DFT results

K2AlH5 (potassium aluminum hydride) (P4/mmm, #123) | r2SCAN | volume 15 Å3/atom
Ca5Y4O11 (calcium yttrium oxide) (C2/m, #12) | r2SCAN | volume 14 Å3/atom
orthorhombic CoSe2 | r2SCAN | volume 17 Å3/atom; vs expt.: CoSe2 (Pa-3): volume = 16.76 Å³/atom (diffraction)
K2TlTaS4 (potassium thallium tantalum sulfide) (P2_1, #4), NSP calculation | r2SCAN+rVV10 | volume 28 Å3/atom
half-Heusler TiRhSb (F-43m) | optB88-vdW | volume 20 Å3/atom
BaS3 (barium sulfide) (P-42_1m, #113), biaxial ε∥ = -3%, (110) plane | PBEsol | volume 23 Å3/atom; vs expt.: unstrained BaS3 (P21212): volume = 24.16 Å³/atom (diffraction)
BaRh2P2 (barium rhodium phosphide) (I4/mmm, #139) | MACE-MPA-0 (machine-learned potential) | volume 21 Å3/atom
CsScTi2O6 (cesium scandium titanium oxide) (C2/m, #12) | r2SCAN+rVV10 | volume 15 Å3/atom
InGa2P3 (indium gallium phosphide) (I-4m2, #119) | PBEsol | volume 22 Å3/atom
MoP (P-6m2) | r2SCAN | volume 14 Å3/atom; vs expt.: volume = 14.35 Å³/atom (diffraction)
KAlSe2 (potassium aluminum selenide) (I4/mcm, #140) | PBE | volume 27 Å3/atom
V2P2O7 (C2/m, #12) | r2SCAN+U | volume 11 Å3/atom
face-centered cubic La | PET-OMAD-S (machine-learned potential) | volume 34 Å3/atom; vs expt.: volume = 37.13 Å³/atom (diffraction)
RbN3 (rubidium nitride) (P4/mmm, #123), at a pressure of 4 GPa | PET-MAD-S 1.6+D3(BJ) (machine-learned potential) | volume 17 Å3/atom
Heusler Co2ZrSn (Fm-3m) | PBE | volume 16 Å3/atom; vs expt.: volume = 15.13 Å³/atom (diffraction)
ScGa3O6 (scandium gallium oxide) (R3, #146) | r2SCAN | volume 10 Å3/atom
K2Pd3O4 (potassium palladium oxide) (Fmmm, #69) | r2SCAN | volume 17 Å3/atom
zincblende BP, uniaxial strain ∥ [110]: -1% | PBEsol+D3(BJ) | volume 11 Å3/atom; vs expt.: unstrained BP (F-43m): volume = 11.77 Å³/atom (diffraction)
cubic perovskite SrNbO3 (Pm-3m), -0.5% uniaxial strain along [110] | PBE | volume 13 Å3/atom; vs expt.: unstrained SrNbO3 (Pnma): volume = 13.07 Å³/atom (diffraction)
intermetallic Ru5Ir (R32, #155) | PBEsol | volume 13 Å3/atom
cubic SrF2 | PBEsol | volume 16 Å3/atom; vs expt.: volume = 16.26 Å³/atom (diffraction)
CrB-type CaSi, biaxial ε∥ = +1.6%, (001) plane | r2SCAN | volume 24 Å3/atom; vs expt.: unstrained CaSi (Cmcm): volume = 24.22 Å³/atom (diffraction)
Sc2Hf5O13 (scandium hafnium oxide) (P1, #1) | r2SCAN | volume 11 Å3/atom
ZnCd2S2Se (I-4m2, #119) | PET-MAD-S 1.6 (machine-learned potential) | volume 24 Å3/atom